{"formula": "U3Fe2Ge7", "sg": "Cmmm", "expt.": "net moment = 0.275 μB/atom (at 2 K, by magnetisation measurements, on a single crystal)", "xc": "r2SCAN", "magnetic moment [μB/atom]": 0.38}
{"formula": "Fe", "sg": "Fm-3m", "case": "+1.5% uniaxial strain along [111]", "expt.": "unstrained Fe (phase not stated): saturation moment per atom = 2.22 μB (bulk crystalline)", "xc": "r2SCAN", "remark": "doubtful", "magnetic moment [μB/atom]": 2.85}
{"formula": "Zn2Al2S5", "sg": "P21", "xc": "r2SCAN", "magnetic moment [μB/atom]": 0.00}
{"formula": "Ho2Ti2O7", "sg": "Fd-3m", "xc": "r2SCAN", "remark": "4f moments left out", "magnetic moment [μB/atom]": 0.00}
{"formula": "In7GeO12", "sg": "R-3", "xc": "r2SCAN", "magnetic moment [μB/atom]": 0.00}
{"formula": "ErScBi2", "sg": "P-3m1", "xc": "r²SCAN+rVV10", "remark": "4f moments left out", "magnetic moment [μB/atom]": 0.00}
{"formula": "Mg2P2Se6", "sg": "R-3", "xc": "r²SCAN+rVV10", "magnetic moment [μB/atom]": 0.00}
{"formula": "K2EuBr4", "sg": "Pbam", "xc": "r²SCAN+rVV10", "magnetic moment [μB/atom]": 1.00}
{"formula": "NaGa5O8", "sg": "Cm", "xc": "HSE06", "magnetic moment [μB/atom]": 0.00}
{"formula": "Sn12TeS23", "sg": "R3", "xc": "HSE06+D3", "magnetic moment [μB/atom]": 0.00}
{"formula": "MnPd2Au6", "sg": "C2/m", "xc": "r2SCAN", "magnetic moment [μB/atom]": 0.00}
{"formula": "LiBa4Pu3O12", "sg": "C2/m", "xc": "r2SCAN", "magnetic moment [μB/atom]": 0.15}
{"formula": "MgZrCo4", "sg": "F-43m", "xc": "MS0", "magnetic moment [μB/atom]": 0.49}
{"formula": "CuAs2F8", "sg": "C2/m", "xc": "r²SCAN+rVV10", "magnetic moment [μB/atom]": 0.00}
{"formula": "CaNb3O8", "sg": "Cm", "xc": "r2SCAN", "remark": "the magnetic order is undecided", "magnetic moment [μB/atom]": 0.08}
{"formula": "Na3Sc3VO8", "sg": "R-3m", "xc": "r²SCAN+U", "magnetic moment [μB/atom]": 0.07}